Within r2SCAN+U shifted to the HSE06 gap, CaZnCoF₆ in P-31c, trigonal is found to have a direct absorption edge (α = 1 μm⁻¹) of 6.82 eV, a computed blueshift of the absorption onset from the bandgap of 1.67 eV, a direct absorption edge (α = 10 μm⁻¹) of 8.05 eV, a 589 nm absorption coefficient due to k-conserving transitions of 0.00 per μm and an ideal solar cell efficiency η (thickness L = 0.5 μm, direct absorption) of 0.0 %.
Ti₆InSn in P-6m2, hexagonal (in the unit cell of Ti₆InGe) was studied in r2SCAN meta-GGA, where its phonon resistivity ρph perpendicular to c at T = 300 K equals 125.3 μΩ-cm, its c-axis ρe-ph at 300 K equals 48.96 μΩ-cm, its λe-ph equals 0.470 and its electronic MFP λe (T = 300 K) equals 2.951 nm.
Experimentally, BiSBr (Pnma) has a volume of 26.00 Å³/atom (diffraction). demicheleite-(Br) (BiSBr) in Pnma, orthorhombic was studied in r2SCAN-L, where its atomic volume equals 28.6 A^3/atom.
MAB phase Mn2AlB2 in Cmmm was studied in r2SCAN meta-GGA, where its E_form of the lowest-energy stoichiometric antisite pair equals 1.81 eV.